When the (11-20) surface plane of ordered LaPtSb₀.₅P₀.₅ (P3m1) (4.4 Å film) is calculated with optB88-vdW (remark: doubtful: it includes the strain energy of another functional's geometry), the specific surface energy is 1.05 J m⁻².

We ran DFT (r2SCAN) on Ge₄Ir₃NiY₂ (P-4m2) and found that its intraband plasma frequency is 4.04 eV, its RMS Fermi velocity is 4.93 ×10⁵ m/s, its ρ0 × λ is 15.9 ×10⁻¹⁶ Ω m², its lowest plasma frequency ωp is 2.23 eV, its ħω_p (max) is 4.69 eV and its ρ0λ along the best axis is 11.9 ×10⁻¹⁶ Ω m².

We ran DFT (r2SCAN) on HfInNTi₂ (P4/mmm) and found that its ρλ along the worst axis is 35.2 ×10⁻¹⁶ Ω m².

When the cubic C(110)/trigonal GeO₂(10-11) interface is calculated with r2SCAN+rVV10, the shortest film–substrate distance is 1.35 Å.

We ran DFT (r2SCAN) on CsKO₃Po (P-3m1) and found that its m* of holes parallel to the (001) plane is 22 m₀ and its effective hole mass along the crystallographic c axis is 1.8 m₀.

When Mg7NiSi4O16 (P-1) is calculated with r2SCAN+U, the ratio of bulk modulus to shear modulus is 1.63, the longitudinal wave speed cL is 8.44 km/s, the shear wave velocity is 4.91 km/s, the average sound velocity is 5.45 km/s, the θ_Debye is 745 K and the κL,min is 2.1 W/mK.

When half-Heusler LuNiSb (F-43m) (at 2 GPa) is calculated with DFT (r2SCAN), the volume is 19.7 A^3/atom. When LuNiSb (F-43m) at ambient pressure is measured, the volume is 20.04 Å³/atom (diffraction).

When ZnMoN2 (P63/mmc) (at 600 K) is calculated with DFT (r2SCAN), the 100 × F_cubic/F_harmonic at classical thermal displacements is 16, the % of heat-carrying phonon scattering from 4ph processes is 24 and the coherence contribution to lattice thermal conductivity in percent is 5.

When Ge₆InSe₈ (R-3) is calculated with r2SCAN+rVV10, the lattice strain on going from bulk to free-standing monolayer is -1.1 %, the repeat distance per layer in the bulk is 5.11 Å and the minimum interatomic separation between neighbouring layers is 3.45 Å.

We ran HSE12s on half-Heusler MgPtSb (F-43m) and found that its softest optical mode frequency at q = 0 (negative if unstable) is 138.8 cm⁻¹.

We ran r2SCAN+U on Ni3TeO8 (P2) and found that its intraband plasma frequency is 0.45 eV, its RMS Fermi velocity is 1.83 ×10⁵ m/s, its ρ0 × λ is 481 ×10⁻¹⁶ Ω m², its lowest plasma frequency ωp is 0.38 eV, its ħω_p (max) is 0.50 eV and its ρ0λ along the best axis is 402 ×10⁻¹⁶ Ω m².

We ran isotropic Eliashberg theory in r2SCAN on CaGa₄Sm (F-43m) and found that its isotropic Eliashberg Tc is 1.5 K.